DFT results

HSE gives CrIn2F6 (P-1) a high-frequency relative permittivity of 3.02, a refr. index of 1.74, a birefringence δ of 0.198, a reflectance R (hν < E_g) of 0.072 and an electronic polarizability α_e of 12.1 Å³ per formula unit.

r²SCAN predicts that La2MnRh3As4 (P-4m2) has a slope of ln(magnetic moment) vs. ln(volume) of 0.53 and a K of 121 GPa.

r²SCAN+rVV10 predicts that TaC(100) (Fm-3m) on CaO(100) (Fm-3m) has a shortest interatomic distance across the interface of 1.99 angstrom and a dipole-induced potential shift at the interface of 2.23 eV.

GGA-PBEsol gives neutral V_C (next to 2 Si and 2 Ti) in TiSiC2 (P-4m2) (32-site supercell, all Δμ = 0 relative to the elemental phases) a ΔE_f of 1.4 eV.

r²SCAN predicts that AlMnLiH6 (P2_1/c) has a net magnetic moment μ of 0.0 μ_B/atom.

r²SCAN gives Sr3SiO (Imma) an effective mass of electrons of 0.14 m_0.

r²SCAN gives Sr8ZnSn2 (C2/m) an absolute value of the spin moment μ_S at the Zn site (SOC included) of 0.19 μ_B and a total spin moment (SOC included) of 1.53 μB per formula unit.

r²SCAN gives Ga4Zr5 (P6_3/mcm) a N_4d(E_F) of Zr in states/(eV·Zr atom) of 1.13, a N_4s(E_F) of Ga in states/(eV·Ga atom) of 0.017 and a N_4p(E_F) of Ga in states/(eV·Ga atom) of 0.41.

r²SCAN gives Lu2TiO5 (C2/c) an O 2p PDOS per atom integrated over occupied states of 4.9 and a centre of gravity of the occupied O 2p states with respect to the top of the valence band of -2.13 eV.

r²SCAN gives BiRbPo2 (R-3m) an E_g (r2SCAN, no SOC) of 0.76 eV.

LAK gives Pb2Zn2CaBa (P-3m1) (remark: doubtful: it includes the strain energy of another functional's geometry) a heat of formation of -0.4 eV per atom.

r²SCAN+U gives Pu2RbCl7 (Cmmm) an average atomic basin volume of rubidium from Bader analysis of 32.2 Å³, an average atomic basin volume of plutonium from Bader analysis of 19.8 Å³ and an average atomic basin volume of chlorine from Bader analysis of 33.4 Å³.

r²SCAN predicts that Cu2BaO2 (I4_1/amd) has a lattice constant a of 5.726 angstrom and a c of 10.06 angstrom. In the lab, it shows a = 5.722, c = 10.064 Å (diffraction).

r²SCAN+rVV10 gives Ge2S5 (P-1) a Ge 4s PDOS per atom integrated over occupied states of 1.2, a centre of gravity of the occupied Ge 4s states with respect to the top of the valence band of -9.91 eV, a Ge 4p PDOS per atom integrated over occupied states of 2.2, a S 3p PDOS per atom integrated over occupied states of 4.4 and a centre of gravity of the occupied S 3p states with respect to the top of the valence band of -2.63 eV.

r²SCAN gives GdAl2 (Fd-3m) a cell volume per atom of 20 Å3/atom.

r²SCAN+rVV10 gives F-43m ZnSe(111)A on P63/mmc SrIn2P2(0001) a work of separation of 1.09 J/m², a shortest interatomic distance across the interface of 2.61 angstrom and a dipole-induced potential shift at the interface of 0.47 eV.

r²SCAN predicts that KSc(SO4)2 (C2/m) has an E above hull of 0.0 meV per atom, a cohesive energy of 5.00 eV per atom and a ρ of 2.58 g/cm^3. In experiments on it, the density is 2.49 g/cm³ (monoclinic, KFe(SO4)2 type, directly measured density).

MACE-MPA-0 (machine-learned potential) gives Bi2PbO6 (P-31m) a lowest q = 0 optical phonon frequency ν_opt (minus sign if imaginary) of 56.66 cm^-1.

r²SCAN gives In3K2RbF12 (R-3m) an E above hull of 46 meV per atom, a cohesive energy of 4.02 eV per atom and a ρ of 3.66 g/cm^3.

r²SCAN predicts that Y4SiSeS2 (P2/m) has an ε_1 at 633 nm of 3.1 and an imaginary dielectric function ε_2(633 nm) of 6.1.

r²SCAN with spin–orbit coupling predicts that tellurium disulfide (TeS2) (C2) has a Seebeck coefficient S of the undoped material in its most conductive direction at 600 K of 774 μV/K, a Seebeck coefficient S of the undoped material in its most conductive direction at 900 K of 447 μV/K, a Seebeck coeff. (intrinsic, 2nd most conductive direction, 600 K) of -2 μV/K, a Seebeck coeff. (intrinsic, 2nd most conductive direction, 900 K) of 8 μV/K, a thermoelectric power of the undoped crystal along its least conducting principal axis at 600 K of 301 μV/K and a thermoelectric power of the undoped crystal along its least conducting principal axis at 900 K of 245 μV/K.

r²SCAN+rVV10 predicts that NiAs(10-10) (P6_3/mmc) on TiN(100) (Fm-3m) has a work of separation of 1.27 J/m², a shortest interatomic distance across the interface of 2.60 angstrom and a contact potential across the interface of 2.27 eV.

PET-OMAD-S (machine-learned potential) predicts that In4AsSb3 (R3m) (in the In4PSb3 lattice) has a lowest q = 0 optical phonon frequency ν_opt (minus sign if imaginary) of 29.20 cm^-1.

r²SCAN+U gives MoNbCa2O6 (C2/m) a m_e* (DOS) of 2.0 m_0, an effective density of states in the conduction band at room temperature of 7.1e+19 cm^-3, an energy offset of the next same-spin conduction band of 0.14 eV, a hole effective mass of 3.9 m_0, a hole DOS effective mass of 5.4 m_0 and a valence band effective density of states N_v at room temperature of 3.2e+20 cm^-3.

r²SCAN+rVV10 shifted to the HSE06 gap gives CsHgAl2Cl8 (R-3) a RI at 589 nm (polarization ⊥ c) of 1.78 and a refractive index n_c at 589 nm of 1.77.

r²SCAN gives Ga2CuLa (Cmmm) a shortest Cu–Ga bond length of 2.45 angstrom and a shortest La–Cu bond length of 3.26 angstrom.

r²SCAN gives CoWB (Pnma) an electric field gradient (EFG) V_zz at tungsten nuclei of -12.0 ×10²¹ V/m², an EFG asymmetry parameter η at the W site of 0.50, an electric field gradient (EFG) V_zz at cobalt nuclei of 2.53 ×10²¹ V/m², an EFG asymmetry parameter η at the Co site of 0.48, a magnitude of the Co quadrupole coupling constant of 25.7 MHz and a frequency of the uppermost Co NQR line of 5.38 MHz.

r²SCAN gives Al7InN5As3 (Pm) a heat of formation of -0.7 eV per atom.

r²SCAN+rVV10 with HSE06 band edges predicts that Al(111) (Fm-3m)/MgGeN2(100) (Pna2_1) (remark: this method failed a lab check: a barrier's change between two metals on one substrate) has an electron Schottky barrier of 1.56 eV and a hole Schottky barrier of 2.60 eV.

RPBE predicts that Mo3As (Pm-3n) (slab: large) has a RPBE adsorption energy of N of -0.70 eV and a ΔE_N* − ΔE_O* (RPBE) of 0.21 eV.

r²SCAN gives Zn2ScY (Fm-3m) a λ_dip (reflectance) of 480 nm and a R_min at the reflectivity dip of 39 %.

r²SCAN+rVV10 with HSE06 band edges gives F_Te in Sb2Te2S (R-3m) (growth conditions most conducive to defect formation) a formation energy ΔE_f with the Fermi level at the center of the bandgap of 0.97 eV.